| crystal | symmetry | system | expt. | theory | remark | result |
|---|---|---|---|---|---|---|
| trigonal bismuth orthophosphate | - | - | - | r²SCAN | - | powder SHG coefficient 0.65 pm/V; maximum SHG coefficient d for parallel pump and harmonic polarizations 0.95 pm/V; Miller δ 0.047 pm/V |
| Cd<sub>2</sub>ZnAs<sub>6</sub> | F222, #22 | - | - | HSE | - | calculated minimum direct energy gap 1.49 eV |
| BaCaPd8B2 | P6/mmm | - | - | r²SCAN | - | volume-normalised absorption cross-section of a small spherical particle in water over 400–700 nm 17 μm²/μm³; volume-normalised absorption cross-section of a small spherical particle in water over 700–1350 nm 6.3 μm²/μm³ |
| Sb<sub>5</sub>Se<sub>5</sub>S<sub>2</sub> | C2/m, #12 | - | - | r2SCAN+rVV10 | elastically unstable | elastic constant C<sub>44</sub> 1.5 GPa; elastic constant C<sub>55</sub> 10.6 GPa; elastic constant C<sub>66</sub> 21.1 GPa; elastic constant C<sub>15</sub> -1.8 GPa; elastic constant C<sub>25</sub> -1.4 GPa; elastic constant C<sub>35</sub> -1.8 GPa |
| In<sub>3</sub>Li | Pm-3m, #221 | same cell size and shape as In<sub>3</sub>Ga | - | r²SCAN | - | electron mean free path λ (300 K) 7.386 nm |
| Cu2HgI4 | P-42m | neutral H interstitial, 28-atom cell | Cu2HgI4 (I-42m): band gap = 1.96 eV (film, optical measurement) | HSE | - | calculated largest eigenvalue gap in the neighborhood of the Fermi level 1.224 eV; calculated gap between the highest occupied and lowest unoccupied levels 1.224 eV; total magnetic moment per cell 1 Bohr magnetons; highest spin moment of any atom 0.222 Bohr magnetons |
| (101) KTlBr<sub>4</sub> surface | Pnna, #52 | top layer K, then Br | - | r2SCAN+rVV10 | - | surface energy σ 0.2 J/m^2 |
| LaNiGe<sub>3</sub> | I4mm, #107 | - | - | HSE | - | lowest zone-center optical phonon frequency (negative if imaginary) 104.6 cm-1 |
| LiW2O4Br5 | P-1 | - | - | r2SCAN+rVV10 | - | total magnetic moment per atom 0.0 μB/atom |
| BaAs<sub>2</sub>S<sub>4</sub> | P2<sub>1</sub>/c, #14 | - | - | r2SCAN+rVV10 | - | formation energy relative to the convex hull 0.0 meV per atom; E<sub>coh</sub> per atom 3.85 eV atom⁻¹; calculated density 3.97 g cm⁻³ |
| (010) Co<sub>2</sub>Ni<sub>3</sub>As<sub>2</sub> surface | Ibam, #72 | film thickness 11.0 Å | - | r²SCAN | - | average nearest-neighbor distance 2.301 Å; slab thickness between the outermost nuclei 10.46 Å; smallest interatomic separation 2.242 Å |
| CuGaSeTe | Cc, #9 | - | CuGaSeTe (I-42d): band gap = 1.4 eV (film, optical transmittance and reflectance) | HISS | - | calculated direct band gap 1.848 eV; harmonic average of the effective mass of holes over crystal directions 0.275 mₑ |
| LaYZr<sub>2</sub> | P4mm, #99 | - | - | r²SCAN | - | lanthanum electric field gradient (V<sub>zz</sub>) -3.40 ×10²¹ V/m²; La quadrupolar asymmetry parameter η<sub>Q</sub> 0.01; magnitude of C<sub>Q</sub>(La) 16.9 MHz; highest ν<sub>NQR</sub>(La) 3.63 MHz; yttrium electric field gradient (V<sub>zz</sub>) 0.48 ×10²¹ V/m²; Y quadrupolar asymmetry parameter η<sub>Q</sub> 0.04 |
| CaGeF | R-3m, #166 | - | - | r²SCAN | - | Bader volume averaged over Ca sites 13.1 Å3; Bader volume averaged over Ge sites 26.5 Å3; Bader volume averaged over F sites 15.4 Å3 |
| CdSiN<sub>2</sub> | I-42d, #122 | - | - | HSE | - | volume per atom 12 Å3/atom |
| Rb<sub>3</sub>AuGe<sub>4</sub> | Pmmn, #59 | H<sub>i</sub> | - | r2SCAN with HSE06 band edges | further charges may be stable | E(+1/−1) - E<sub>VBM</sub> 0.82 eV; E<sub>CBM</sub> - E(+1/−1) 0.49 eV |
| In3AlO6 | R-3 | Al vacancy, site 3a at 0 0 0 | - | HSE | further charges may be stable | E(+2/+1) - E<sub>VBM</sub> 0.32 eV; E<sub>CBM</sub> - E(+2/+1) 3.02 eV; E(+1/0) - E<sub>VBM</sub> 1.39 eV; E<sub>CBM</sub> - E(+1/0) 1.95 eV; E(0/−3) - E<sub>VBM</sub> 1.80 eV; E<sub>CBM</sub> - E(0/−3) 1.53 eV |
| Al9Ni3Er | R32, rhombohedral | - | - | r²SCAN | - | colour parameter L* 77; a* 0.00; CIELAB yellow-blue coordinate b* -4; C*<sub>ab</sub> 4 |
| Al<sub>2</sub>SiO<sub>4</sub>(OH)<sub>2</sub> | Pnma, #62 | - | - | r2SCANh | - | formation enthalpy -2.6 eV atom⁻¹ |
| BaAg<sub>2</sub>F<sub>6</sub> | C2/c, #15 | - | - | r²SCAN | - | Weiss temperature -129 K |
| YRhIn | P-62m, #189 | - | - | r²SCAN | - | worst-axis resistivity scaling figure of merit ρ<sub>0</sub> × λ 25.8 ×10⁻¹⁶ Ω m² |
| SrMg2N2 | P-3m1 | holes | - | HSE06 + spin-orbit coupling | - | Seebeck coefficient at 900 K and a carrier concentration of 1e+18 cm⁻³ 829 μV K⁻¹; Seebeck coefficient at 900 K and a carrier concentration of 1e+19 cm⁻³ 630 μV K⁻¹; Seebeck coefficient at 900 K and a carrier concentration of 1e+20 cm⁻³ 433 μV K⁻¹; Seebeck coefficient at 900 K and a carrier concentration of 1e+21 cm⁻³ 242 μV K⁻¹ |
| Cu<sub>2</sub>HgI<sub>3</sub>Br | Cm, #8 | - | - | r2SCAN+rVV10 | - | formation energy relative to the convex hull 19 meV per atom; E<sub>coh</sub> per atom 2.41 eV atom⁻¹; calculated density 6.08 g cm⁻³; ΔH<sub>f</sub> (incl. SOC) -0.277 eV atom⁻¹ |
| Pnnm Ti<sub>2</sub>Se(100) covered by Im-3m Li(110) | - | - | - | r2SCAN+rVV10 | - | interface separation energy 1.64 J/m^2; minimum interfacial distance 2.54 Å; work function of Li minus that of Ti<sub>2</sub>Se -0.531 eV |
| CaAl<sub>2</sub>ZrO<sub>6</sub> | R32, #155 | - | - | QSGW+BSE | - | binding energy E<sub>b</sub> of the lowest-energy direct exciton 0.690 eV; lowest dipole-allowed exciton energy 6.068 eV; 589 nm refractive index with excitonic contributions included 1.976 |
| Ca<sub>2</sub>N/TiS<sub>3</sub> monolayer junction | - | - | - | r2SCAN+rVV10 | the sheet didn't stay whole | unrelaxed separation energy per unit area 3.029 J/m^2; sheet-to-surface distance 2.372 Å; WF of the contact 3.604 eV; ΔE<sub>vac</sub> on adding the sheet 1.422 eV |
| In<sub>4</sub>SnSe<sub>8</sub> | R3m, #160 | - | - | r2SCAN+rVV10 shifted to the HSE06 gap | - | calculated optical absorption onset relative to E<sub>g</sub> 0.37 eV; lowest photon energy with direct absorption coefficient α<sub>dir</sub> ≥ 10 μm⁻¹ 2.57 eV; coefficient of direct absorption for 589 nm light 5.9 per μm; ideal solar cell efficiency for a 0.5 μm thick absorber with direct absorption only 10.0 % |
| Pna2<sub>1</sub> ZnGeN<sub>2</sub>(010)/F-43m AlP(110) interface | - | - | - | r2SCAN+rVV10 with HSE06 band edges | - | E<sub>v</sub>(ZnGeN<sub>2</sub>) - E<sub>v</sub>(AlP) -1.00 eV; E<sub>c</sub>(ZnGeN<sub>2</sub>) - E<sub>c</sub>(AlP) 0.00 eV |
| C<sub>6</sub>H<sub>10</sub>Ba<sub>2</sub>O<sub>12</sub>S<sub>2</sub> | P2<sub>1</sub>/m, #11 | - | - | r2SCAN+rVV10 | - | formation energy relative to the convex hull 148 meV per atom; E<sub>coh</sub> per atom 4.79 eV atom⁻¹; calculated density 2.83 g cm⁻³ |
| CaYAu3 | Cmcm | - | - | r²SCAN | - | ħω_p (intraband, unscreened) 4.18 eV; lowest principal unscreened plasma frequency 3.74 eV; lowest plasmon excitation energy 11.37 eV; plasmonic quality factor −ε<sub>1</sub>/ε<sub>2</sub> at 633 nm 0.63; solar energy absorption of an opaque layer 38 %; luminous transmittance of a 10 nm thick film 42 % |
| ZrIrGe<sub>2</sub> | Immm, #71 | - | - | r²SCAN | - | electronic density of states N(E<sub>F</sub>) with SO coupling 0.33 per eV per atom |
| scandium sesquitelluride (Sc<sub>2</sub>Te<sub>3</sub>) | P2<sub>1</sub>/m, #11 | - | Sc2Te3 (Fddd): volume = 29.41 Å³/atom (298 K, diffraction) | GGA-PBEsol | - | volume per atom 29 Å3/atom |